Computed values

1. Na3As-type sodium phosphide (10-11) surface, outermost layer Na, subsurface 2 Na, from the bulk band edges: hybrid DFT (HSE06) CBM depth below vacuum 1.7 eV
2. rhombohedral Zr2CO (R-3m), uniaxially strained by -1% along [0001]: AM05 volume per atom 12 Å³ per atom
3. orthorhombic In4BPAs4 (Imm2): SevenNet-0 (machine-learned potential) bulk modulus B 52 GPa
4. orthorhombic HfZrZn2Ga (Amm2): DFT (r2SCAN) Hf-site Vzz -19.0 ×10²¹ V/m², (Vxx − Vyy)/Vzz at the Hf site 0.25, magnitude of CQ(Hf) 1548 MHz, highest nuclear quadrupole resonance frequency of hafnium 330 MHz, Zr-site Vzz -7.11 ×10²¹ V/m², (Vxx − Vyy)/Vzz at the Zr site 0.28
5. CuInSbSe4 (Imma): DFT (PBEsol) volume per atom 24 Å³ per atom
6. Nb5Ru (P4/mmm), +1.6% uniaxial strain along [100]: PET-OMat-S (machine-learned potential) lowest zone-center optical phonon frequency (negative if imaginary) 71.72 cm-1
7. orthorhombic niobium diselenide (Fmm2): r2SCAN+D3(BJ) mass per unit volume 6.235 g/cm³, mean distance to the closest neighbouring atom 2.597 Å, a-axis lattice constant 3.469 Å, unit-cell edge length b 12.91 Å, lattice parameter c 5.966 Å, ⟨d⟩ from the Se site to its 4 NNs 2.780 Å [measured: NbSe2 (2H, P63/mmc): density = 6.3 g/cm³]
8. orthorhombic Au2Sb (Cmcm): DFT (r2SCAN) nearest-neighbour Au–Sb distance 2.77 Å
9. orthorhombic YAgSe2 (P212121), F at the Se position, position 4a, x/a = 0.23, y/b = 0.99, z/c = 0.53: r2SCAN with HSE06 band edges emission FWHM at 300 K for electron capture in charge state 0 0.35 eV
10. orthorhombic YFeGa2 (Cmmm): r2SCAN + SOC orbital moment per Fe atom (M ∥ a) 0.056 Bohr magnetons
11. triclinic Ag2Pd(SO4)2 (011) surface (P-1), outermost layer Ag, subsurface O, from the bulk band edges: hybrid DFT (HSE06) surface ionisation energy 7.1 eV
12. CoGaRhO4 (P4122): r2SCAN+U shifted to the HSE06 gap ordinary index no at 589 nm (E ⊥ c) 2.25, real part of the refractive index for E ∥ c at 589 nm 2.27
13. Y2Ru4IrB4 (Fmmm), (010) surface, ending in half a plane of Y2Ir over 2 B: DFT (r2SCAN) work function Φ 3.4 eV
14. Rb3Pm3PaS8 (R-3m): r2SCAN+rVV10 shifted to the HSE06 gap (remark: 4f levels left out) calculated onset–gap separation (E_onset − E_gap) 0.25 eV, photon energy at which the direct absorption coefficient reaches 10 μm⁻¹ 4.52 eV, direct optical absorption coefficient α at λ = 589 nm 4.0 per μm, photovoltaic efficiency limit of a 0.5 μm film from direct optical transitions 16.8 %
15. WTiMo2Te8 (Pmm2): r2SCAN+rVV10 volume per atom 26 Å³ per atom
16. Ag2Au4Sb (I4/mmm): DFT (r2SCAN) number of electrons in occupied 5p states per Sb atom 3.3, centroid of the occupied Sb 5p PDOS (EF = 0) -3.63 eV
17. orthorhombic ZrRhGa4 (Cmcm): DFT (r2SCAN) 400–700 nm absorption cross section per volume of a sphere in water in the small-particle limit 11 μm²/μm³, 700–1350 nm absorption cross section per volume of a sphere in water in the small-particle limit 4.1 μm²/μm³
18. tetragonal TaNb5Sn2 (P4/mmm): Eliashberg theory (on r2SCAN's linear response, with PBEsol's spin-orbit correction) r2SCAN electronic specific heat coefficient γ, including any spin-orbit correction 20.14 mJ/(mol K²), r2SCAN superconducting critical temperature from the anisotropic Eliashberg equations with any spin–orbit coupling (SOC) correction applied 0.7 K, EPC constant λ 0.44, superconducting Tc within the isotropic approximation to Eliashberg theory 0.6 K, intrinsic London penetration depth from r²SCAN, with any correction for spin-orbit coupling 66 nm, r2SCAN superconducting coherence length in the clean limit, including any spin-orbit correction 612 nm
19. tetragonal HgBeTe2 (I-42d), hole transport: r2SCAN + SOC Seebeck coefficient (1e+18 cm⁻³ doping, 300 K) 440 μV K⁻¹, Seebeck coefficient (1e+19 cm⁻³ doping, 300 K) 251 μV K⁻¹, Seebeck coefficient (1e+20 cm⁻³ doping, 300 K) 95 μV K⁻¹, Seebeck coefficient (1e+21 cm⁻³ doping, 300 K) 30 μV K⁻¹
20. KPt2S3 (R-3m), Pt vacancy, site 9e at 0.5 0 0, in the growth that favours it most: r2SCAN with HSE06 band edges (remark: further charges may be stable) E_f(q = +2, EF = E_VBM) 0.45 eV, E_f(q = 0, EF = E_VBM) 1.41 eV, E_f(q = -2, EF = E_VBM) 3.69 eV
21. Al7S10 (R32): r2SCAN + SOC magnitude of the valence-band spin splitting 5 meV, magnitude of the conduction-band spin splitting 4 meV
22. BaPd2Sn2 (P21/m): DFT (r2SCAN) maximum ρλ over the transport axes 34.2 ×10⁻¹⁶ Ω m²
23. RaLaCl4 (C2/c): r2SCAN+rVV10 mean Bader effective charge QB of Ra 1.65 e, mean Bader effective charge QB of La 1.55 e, mean Bader effective charge QB of Cl -0.80 e
24. cubic AgInVF6 (F-43m): DFT (r2SCAN) mass per unit volume 4.187 g/cm³, mean distance to the closest neighbouring atom 2.045 Å, a-axis lattice constant 8.504 Å, ⟨d⟩ from the In site to its 12 NNs 3.019 Å
25. orthorhombic carbon diselenide (Pbcn), under 6 GPa: evGW@r2SCAN calculated E_gap 2.2 eV
26. zinc-blende indium arsenide, Cr interstitial, at the defect's most favorable μ limit: r2SCAN+rVV10 with HSE06 band edges (remark: further charges may be stable) E_f(q = +3, EF = E_VBM) 1.21 eV, E_f(q = +2, EF = E_VBM) 0.73 eV, E_f(q = +1, EF = E_VBM) 0.83 eV
27. orthorhombic Cd3TeS2 (Fdd2), N at the Te position: r2SCAN+rVV10 with HSE06 band edges (remark: further charges may be stable) acceptor ionization energy (0/-1) 0.21 eV, (0/-1) acceptor level below the conduction band 1.47 eV
28. KYS2 (R-3m): r2SCAN+rVV10 volume per atom 25 Å³ per atom [measured: volume = 25.54 Å³/atom (293 K, diffraction)]
29. cubic Na6Au2O (Fm-3m): DFT (r2SCAN) unscreened Drude plasma frequency ħω_p 2.95 eV, first (lowest) plasmon energy 2.08 eV, interband absorption edge 0.44 eV, photon-energy span of the clear window above the plasmon 0.00 eV, localized surface plasmon resonance quality factor −ε1/ε2 at 633 nm 0.63, solar absorptance αs (opaque) 56 %
30. tetragonal BaCo2N2 (I4/mcm): DFT (r2SCAN) Ba 5d contribution to N(EF) in states per eV per Ba atom 0.18, Co 3d contribution to N(EF) in states per eV per Co atom 0.32, N 2p contribution to N(EF) in states per eV per N atom 0.088
31. tetragonal Mo2Rh9Pd (P4/mmm): DFT (r2SCAN) CIELAB lightness 89, CIE a* 1, CIELAB yellow-blue coordinate b* 0.00, C* (CIELAB color) 1
32. tetragonal Ta5Ge3 (I4/mcm): DFT (r2SCAN) clean-limit coherence length (r2SCAN) 696 nm, r2SCAN London penetration depth λL in the clean limit 59 nm, product λ⟨ω²⟩ of EPC constant and mean square phonon frequency 131.2 meV², logarithmic average phonon frequency ω_log in r2SCAN 14.8 meV